Mn₂Pd₉Ag (space group P4/mmm) by r2SCAN meta-GGA (remark: metallic, and in good metals electrons carry most of the heat) → B/G 3.08, longitudinal sound velocity 4.62 km/s, transverse sound velocity 2.20 km/s, mean sound velocity vm 2.48 km/s, Debye temperature (ΘD) 299 K, minimal lattice thermal conductivity (k_min) 0.82 W/m-K
LaBiO₂S (space group P3m1) by r2SCAN meta-GGA → maximum thickness-shear electromechanical coupling coefficient k² 13.8 %, highest transverse thin-film piezoelectric coefficient e31,f 1.77 C m⁻², maximum thin-film energy harvesting figure of merit 9.4 GPa
TlHg₂UCl₆ (space group Fm-3m) by r2SCAN+U → average net Bader charge per Tl atom 0.84 e, average net Bader charge per Hg atom 0.03 e, average net Bader charge per U atom 2.54 e, average net Bader charge per Cl atom -0.57 e
AsTeSe₂ (space group P1) by r2SCAN, on the structure from HSEsol, of the electrons alone, at long wavelengths → refractive index n (r2SCAN) 2.623, r2SCAN birefringence 0.607
L21 Fe₂MnSi by DFT (PBEsol) → unit-cell parameter a 5.525 Å [measured: a = 5.685 Å (polycrystal, 295 K, X-ray diffraction)]
NOIF4 (space group I4cm), at 3 GPa by HSE06+D3 → lowest optical phonon frequency at Γ (imaginary shown as negative) 66.16 cm⁻¹
TiIr₄Al₃ (space group I4/mmm) by r2SCAN meta-GGA → average interband ε₂ between 800 and 2500 nm 11
Sr2Ag3InGe4 (space group P-4m2) by r2SCAN meta-GGA → plasma frequency 3.96 eV, root mean square (RMS) electron velocity on the Fermi surface 7.06 ×10⁵ m/s, ρλ 24.0 ×10⁻¹⁶ Ω m², lowest plasma frequency ωp 1.99 eV, maximum Drude plasma frequency 4.64 eV, ρ0λ along the best axis 18.2 ×10⁻¹⁶ Ω m²
K₃Pd₂O₄ (space group Cmcm) by r2SCAN meta-GGA (remark: the magnetic order is undecided) → magnetization M 0.1 μ_B/atom
RuAl on ZnSe(110) by r2SCAN meta-GGA → specific interface energy γi 1.09 J/m^2
Zr₂Se(110)/KI(100) interface by r2SCAN+rVV10 (remark: this method failed a lab check: work of separation) → work of separation per unit area 0.52 J/m^2
Mg8ZnN6 (space group P63/mcm), holes by HSE06 with spin–orbit coupling → Seebeck coefficient at 900 K and a carrier concentration of 1e+18 cm⁻³ 784 μV/K, Seebeck coefficient at 900 K and a carrier concentration of 1e+19 cm⁻³ 585 μV/K, Seebeck coefficient at 900 K and a carrier concentration of 1e+20 cm⁻³ 387 μV/K, Seebeck coefficient at 900 K and a carrier concentration of 1e+21 cm⁻³ 188 μV/K